First-principles data

Q: What does r2SCAN meta-GGA give for La2OS2 in P4/nmm, no. 129?
A: The conduction-band effective mass is 0.46 m₀.

Q: What does r2SCAN meta-GGA give for BiO3Y in C2/c, no. 15 (at T = 300 K)?
A: The phonon thermal conductivity in the a direction inside one 100 nm grain is 2.1 W/(m·K), the intragranular κ_lat along the b axis (grain size 100 nm) is 1.7 W/(m·K) and the κL ∥ c (within one 100 nm grain) is 1.8 W/(m·K).

Q: What does r²SCAN+rVV10 give for the AlB2-type YSi2(10-10)/FeSi(100) interface?
A: The minimum atom–atom distance between film and substrate is 2.13 Å and the dipole potential step across the interface is -0.108 eV.

Q: What does r2SCAN meta-GGA give for Mn2CuSn2 in Pmma (remark: metallic, and in good metals electrons carry most of the heat)?
A: The Pugh's ductility index (B/G) is 1.84, the P-wave velocity VP is 4.12 km/s, the shear sound velocity is 2.31 km/s, the average sound speed v_avg is 2.58 km/s, the T_Debye is 294 K and the minimum lattice thermal conductivity is 0.72 W/(m·K).

Q: What does r²SCAN+DMFT at 600 K with a fixed double counting give for CrNiTe4 in C2/m, no. 12?
A: The relative change in resistivity for a tenfold reduction in the assumed scattering rate is 64 %.

Q: What does GGA-PBEsol give for Pt6Mn5Al in C2/m (remark: not the ground state)?
A: The N(E) within ~0.4 eV of EF is 0.791 states/eV per atom, the spin polarisation near the Fermi level is -0.47 % and the maximum atom-resolved spin moment is 3.608 μB.

Q: What does r2SCAN meta-GGA give for CoFeSi2 in P2_1, no. 4?
A: The Js is 0.28 T and the spin polarization at EF is -43 %.

Task: estimate the r2SCAN meta-GGA result for O6SbSrTa in P-31c, no. 163.
Answer: me* (∥ ab) 0.56 m₀

Q: What does r²SCAN+rVV10 give for CsSi3P2 in Amm2?
A: The volume is 27 Å3/atom.

As measured, As2Ca2Cd (Cmc21) has a volume of 25.44 Å³/atom (296 K, diffraction).
Task: estimate the HSE06+D3 result for As2Ca2Cd in Cmc2_1, no. 36.
Answer: volume 24 Å3/atom

Q: What does r²SCAN+rVV10 give for Al2CdI8 in C2/m, no. 12?
A: The mean atoms-in-molecules (AIM) charge on Cd is 0.91 e, the mean atoms-in-molecules (AIM) charge on Al is 2.19 e and the mean atoms-in-molecules (AIM) charge on I is -0.66 e.

Q: What does GGA-PBEsol give for MnSnZn4 in R3m, no. 160 (in the MnCu4Sn lattice)?
A: The mean NN distance is 2.551 Å and the avg. NN distance at the Zn site (6 neighbors) is 2.427 Å.

Q: What does r²SCAN+rVV10 give for C2H4Cl2 in Pnma?
A: The me* along b is 1.4 m₀, the effective mass of electrons along the crystallographic a axis is 3.2 m₀ and the effective mass of electrons along the crystallographic c axis is 9.7 m₀.

As measured, GdNi (Cmcm) has a net moment of 3.6 μB/atom.
Task: estimate the GGA-PBE result for GdNi in Cmcm, no. 63 (remark: in its own antiferromagnetic order).
Answer: net magnetization 0.0 Bohr magnetons per atom

Task: estimate the r2SCAN meta-GGA result for HfZrTiNi2Pd2As4 in Pm.
Answer: Vzz(Hf) -7.34 ×10²¹ V/m², asymmetry parameter of the electric field gradient at Hf 0.09, absolute value of the nuclear quadrupole coupling constant of hafnium 598 MHz, maximum hafnium nuclear quadrupole resonance (NQR) frequency 128 MHz, Vzz(Zr) 4.83 ×10²¹ V/m² and asymmetry parameter of the electric field gradient at Zr 0.69

Task: estimate the r2SCAN meta-GGA result for EuZn2 in Imma, no. 74.
Answer: intraband plasma frequency 2.62 eV, Fermi velocity vF (rms) 2.88 ×10⁵ m/s, ρλ 22.6 ×10⁻¹⁶ Ω m², smallest principal plasma frequency 2.36 eV, largest principal plasma frequency 2.85 eV and ρλ product along the best axis 20.1 ×10⁻¹⁶ Ω m²

Task: estimate the r2SCAN meta-GGA result for Pb2HfZrO6 in R3.
Answer: softest optical mode frequency at q = 0 (negative if unstable) 86.50 cm-1, average ε∞ 4.432 and isotropically averaged refractive index n(λ → ∞) 2.105

Q: What does r2SCAN meta-GGA give for AgCuTi2 in P4mm, no. 99?
A: The elastic stiffness C11 is 183 GPa, the elastic stiffness C12 is 108 GPa, the elastic stiffness C13 is 114 GPa, the elastic stiffness C33 is 177 GPa, the elastic stiffness C44 is 84.2 GPa and the elastic stiffness C66 is 88.7 GPa.

Task: estimate the r²SCAN+SOC result for AsClNbO5Rb in P4/nmm, no. 129.
Answer: spin-splitting energy ΔE (VB) 0.00 meV, valence-band spin-splitting coefficient α 0.00 eV Å, conduction-band spin splitting Δc 0.00 meV and conduction band spin splitting parameter αc 0.00 eV Å

Task: estimate the revPBE result for lithium triniobate in P2_1/c, no. 14.
Answer: formation energy from the elements -2.5 eV per atom

Task: estimate the PBEsol+DMFT result for MnCoTe in F-43m (+1.5% uniaxial strain along [111]).
Answer: calculated band gap 0.0 eV

Task: estimate the r2SCAN meta-GGA result for Cs2K4Mg2O5 in C2/m.
Answer: formation energy relative to the convex hull 63 meV atom⁻¹, cohesive energy per atom 3.38 eV per atom and D_calc 3.25 g cm⁻³

Task: estimate the GGA-PBEsol result for SrSi2-type barium silicide.
Answer: softest optical mode frequency at q = 0 (negative if unstable) 56.11 cm-1

Q: What does HSE12s give for an ordered Ta0.8Nb0.2C(001) slab in I4/m, no. 87 (8.9 Å slab)?
A: The calculated band gap is 0.0 eV.